Q: What does r2SCAN with HSE06 band edges give for an O vacancy defect (Va_O) in brannerite cadmium metavanadate (4i site, fractional coordinates 0.33, 0, 0.87, growth regime where this defect forms most readily) (remark: further charges may be stable)?
A: The formation energy (charge +2, Fermi level at VBM) is -3.49 eV and the formation energy (charge +1, Fermi level at VBM) is -1.28 eV.

Task: estimate the r2SCAN with HSE06 band edges result for a H interstitial (H_i) in strontium yttrate [Cmcm, orthorhombic] (in the growth regime where the defect forms most readily).
Answer: formation energy (charge +1, Fermi level at VBM) -2.13 eV and formation energy (charge -1, Fermi level at VBM) 5.80 eV

Q: What does r2SCAN give for MgZn2WO6 [R3] (at 300 K)?
A: The heat-carrier mean free path (median) is 22 nm, the median group velocity vg of the heat carriers is 3.1 km s⁻¹ and the median lifetime of heat-carrying phonons is 8.6 ps.

Task: estimate the r2SCAN result for a (001)-oriented surface of Pd2Be [I4/mmm, tetragonal] (Pd-terminated, with Be beneath).
Answer: tensile surface stress τ averaged over in-plane directions 1.1 N/m

Task: estimate the r2SCAN result for YZrIrO6 [P-31c].
Answer: magnitude of the Ir spin magnetic moment with spin-orbit coupling 0.72 Bohr magnetons and magnitude of the O spin magnetic moment with spin-orbit coupling 0.10 Bohr magnetons

Measurements on Co2FeGe (Fm-3m) find a formation enthalpy of -46.39 kJ/mol (powder, 298 K, high-temperature direct synthesis calorimetry).
Q: What does MS2 give for Heusler Co2FeGe?
A: The ΔHf is -0.3 eV atom⁻¹.

Task: estimate the r2SCAN+rVV10 result for C12H12Cl4N2O4 [C2/c].
Answer: calculated band-gap energy 4.0 eV

Task: estimate the r2SCAN result for Ir2TaAl [P4/mmm, tetragonal].
Answer: optical reflectivity R at 450 nm 49 %, optical reflectivity R at 550 nm 47 %, optical reflectivity R at 633 nm 46 % and optical reflectivity R at 650 nm 45 %

Q: What does r2SCAN+U give for a (010)-oriented surface of CaVO3 [P-1, triclinic] (O-terminated, with VO beneath)?
A: The surface formation energy is 0.9 J/m2.

Task: estimate the r2SCAN result for VW4Mo [C2/m, monoclinic].
Answer: bare plasma frequency ωpl 6.42 eV, root-mean-square Fermi velocity 7.91 ×10⁵ m/s, ρλ 10.2 ×10⁻¹⁶ Ω m², ωp,min 6.29 eV, largest intraband plasma frequency 6.51 eV and resistivity scaling figure of merit ρλ for the best axis 9.79 ×10⁻¹⁶ Ω m²

Q: What does r2SCAN give for barium iridium trioxide [P63mc, hexagonal]?
A: The wavelength at the reflectance minimum is 600 nm and the R_min at the reflectivity dip is 10 %.

Task: estimate the r2SCAN with spin–orbit coupling result for YAl2B28 [P1, triclinic].
Answer: spin splitting of the valence band 0.00 meV and SOC-induced conduction-band spin splitting 0.00 meV

Task: estimate the r2SCAN result for a (011)-oriented surface of LaY15O24 [C2, monoclinic] (terminated by 3 O, with 6 O beneath, from the bulk band edges).
Answer: surface ionization potential (IP) 6.0 eV

Q: What does r2SCAN+rVV10 give for Rb2NaTlCl4 [P2/m, monoclinic]?
A: The nearest-neighbour Na–Cl distance is 2.92 angstrom, the nearest-neighbour Tl–Cl distance is 3.13 angstrom and the nearest-neighbour Rb–Cl distance is 3.16 angstrom.

Q: What does HSE06 with spin–orbit coupling give for electrons in BiGeF5 [P1]?
A: The S (300 K, doping 1e+18 cm⁻³) is -612 μV/K, the S (300 K, doping 1e+19 cm⁻³) is -414 μV/K, the S (300 K, doping 1e+20 cm⁻³) is -226 μV/K and the S (300 K, doping 1e+21 cm⁻³) is -71 μV/K.

Task: estimate the HSE06 result for double perovskite Ba2ZnUO6.
Answer: calculated smallest direct band-gap energy Eg,dir 3.73 eV, calculated band gap including spin-orbit coupling 3.37 eV, crystallographic density Dx 7.58 g/cm^3 and E_hull (compound itself excluded from the hull) 39 meV per atom

Task: estimate the r2SCAN result for Y3AuZn8 [R3m, rhombohedral].
Answer: ΔHf -0.4 eV atom⁻¹

Q: What does r2SCAN give for V2SnC [R-3m, rhombohedral]?
A: The Vzz(C) is 0.07 ×10²¹ V/m² and the C-site field-gradient asymmetry parameter is 0.01.

Q: What does r2SCAN give for HfNb2Fe [Cmcm, orthorhombic]?
A: The total magnetic moment per atom is 0.1 μ_B/atom.

Task: estimate the r2SCAN+rVV10 result for K2Ge(PO4)2 [P-3].
Answer: crystallographic density Dx 3.17 g/cm^3, E_hull (compound itself excluded from the hull) 5 meV per atom and E_coh per atom 5.10 eV atom⁻¹

Task: estimate the r2SCAN+rVV10 result for C12H8AgN3O5 [P-1, triclinic].
Answer: atomic volume 10 Å^3/atom

Task: estimate the r2SCAN result for Zr3Fe2Co [Cmmm, orthorhombic].
Answer: Zr 4d partial density of states at the Fermi level per eV per Zr atom 0.40, Fe 3d partial density of states at the Fermi level per eV per Fe atom 0.80 and Co 3d partial density of states at the Fermi level per eV per Co atom 0.28

Q: What does r2SCAN+rVV10 give for melt-quenched amorphous Si-Ca-O (cation ratio Si:Ca = 90:10) (remark: a learned potential made the glass)?
A: The dens. is 2.323 g/cm^3, the elastic modulus is 67.416 GPa, the mean cation coordination number is 4.159, the average bond length d_avg is 1.725 angstrom and the ΔEf is -3.008 eV atom⁻¹.

Q: What does r2SCAN give for MnCo3Pt12 [P4/mmm, tetragonal]?
A: The Mn 3d partial density of states at the Fermi level per eV per Mn atom is 0.21, the Co 3d partial density of states at the Fermi level per eV per Co atom is 0.56 and the Pt 5d partial density of states at the Fermi level per eV per Pt atom is 0.82.